Calculated properties

In experiments on Sn2F3I (Cmcm), the volume is 22.97 Å³/atom (diffraction). With r2SCAN+SOC, we obtain for Sn2F3I in Cmcm an atomic volume of 23.1 A^3/atom.
In the lab, Ti2O(PO4)2·2H2O (P-1) shows a volume of 10.96 Å³/atom (diffraction). With r2SCAN, we obtain for Ti2O(PO4)2·2H2O in P-1 an atomic volume of 11.1 A^3/atom.
With r2SCAN, we obtain for Ni3AlH in Pm-3m an atomic volume of 9.2 A^3/atom.
Calculations on half-Heusler HfPtGe (uniaxial [001] strain of +2.4%) with PBEsol yield an atomic volume of 19.0 A^3/atom.
Calculations on YMoRu in Imma with r2SCAN yield an atomic volume of 18.6 A^3/atom.
With r2SCAN, we obtain for Ti5Rh6Sn in Immm an atomic volume of 15.1 A^3/atom.
With HSE06, we obtain for ordered Ge0.5Sn2.5C in Pmm2 an atomic volume of 22.8 A^3/atom.
With PBEsol, we obtain for ZnHfO3 in R3c (remark: doubtful: two programs disagree under PBEsol) an atomic volume of 11.5 A^3/atom.
With HSE12s, we obtain for Ta2W3Mo2 in R-3m (+2% biaxial strain in the (0001) plane) an atomic volume of 16.4 A^3/atom.
With r2SCAN+rVV10, we obtain for TlYGa2I6 in R3 an atomic volume of 41.1 A^3/atom.
With r2SCAN, we obtain for BaPd3Sb in Imma an atomic volume of 24.1 A^3/atom.
With PBEsol, we obtain for BeHg3S4 in I-42m (+0.5% biaxial strain in the (001) plane) an atomic volume of 21.9 A^3/atom.
Calculations on CuPdBr6 in C2/m with r2SCAN+rVV10 yield an atomic volume of 27.1 A^3/atom.
With r2SCAN, we obtain for V4Co5Sb5 in I-4 an atomic volume of 16.7 A^3/atom.
Calculations on Ca2HfO4 in I4/mmm with r2SCAN yield an atomic volume of 14.1 A^3/atom.
Calculations on ZrCo6Ge4Si2 in P-6m2 (+3% equibiaxial strain in (0001)) with PBEsol yield an atomic volume of 13.0 A^3/atom.